Calculated properties

Within HSE06, a randomly substituted solid solution of Zn2MoO4(Se0.5Te0.5O3) [P21] is found to have a theoretical electronic band gap of 4.99 eV.

Within HSE06, Mg2In4Se3S5 [Cm] is found to have a theoretical electronic band gap of 2.15 eV.

Within r2SCAN+SOC, platinum titanium gallium germanide (Pt4TiGa3Ge4) [P-43m] is found to have a theoretical electronic band gap of 0.00 eV.

Within r2SCAN+U, neodymium cobalt platinum oxide (Nd2CoPtO6) [P21/c] (remark: 4f levels left out) is found to have a theoretical electronic band gap of 2.26 eV.

Within r2SCANh, CaZnOS [P63mc] is found to have a theoretical electronic band gap of 4.07 eV. When it is measured, the band gap is 4.27 eV (powder, diffuse reflectance).

RbTlGeSe2S [C2/m] was studied in HSE06, where its theoretical electronic band gap equals 2.24 eV.

ytterbium magnesium nickel hydride (YbMgNiH4) [P213] was studied in HSE06, where its theoretical electronic band gap equals 2.30 eV.

SiN2O7 [P-1] was studied in r2SCAN+rVV10, where its theoretical electronic band gap equals 1.55 eV.